First-principles data

| Compound | Symmetry | Case | Functional | Volume per atom [Å³/atom] | lab value |
|---|---|---|---|---|---|
| C2H6BaN8O4 | C2/c | - | r2SCAN+rVV10 | 9.9 | volume = 10.38 Å³/atom (298 K, diffraction) |
| LiCuSc2Se4 | I-42m | - | sX-LDA | 24.4 | - |
| CoMnSe2 | P-4m2 | - | r2SCAN+rVV10 | 21.9 | - |
| Y<sub>4</sub>SeS<sub>3</sub>Cl<sub>4</sub> | Fmm2 | - | HSE06+D3 | 27.7 | - |
| CaBi2O4 | Pbam | - | r2SCAN+rVV10 | 18.4 | - |
| Nb2C | Pbcn | - | r²SCAN | 14.0 | - |
| InSn | P63/mmc | - | optB86b-vdW | 29.2 | - |
| Ba2Ag3ZnSn4 | P-4m2 | - | r²SCAN | 26.5 | - |
| Rh2Pd3 | R-3m | at 6 GPa | SG4 | 13.8 | - |
| Pb<sub>3</sub>As<sub>2</sub> | R-3m | - | vdW-DF3-opt2 | 29.1 | - |
| NpGa<sub>6</sub> | P4/mmm | - | LDA | 27.4 | - |
| BaLaNi2Bi2 | P-3m1 | - | HISS | 27.0 | - |
| Nb<sub>2</sub>Ta<sub>2</sub>Co<sub>6</sub>AgIr | R3m | superlattice period 1 + 1 | GGA-PBEsol | 13.3 | - |
| ZrRuCoAl | F-43m | - | rev-vdW-DF2 | 14.6 | - |
| Ba<sub>2</sub>Y<sub>2</sub>Ge<sub>2</sub>O | I4/mmm | - | rMS-RPBEl | 28.1 | - |
| rocksalt ytterbium arsenide | - | - | PBE+D3 | 23.3 | volume = 23.12 Å³/atom (diffraction) |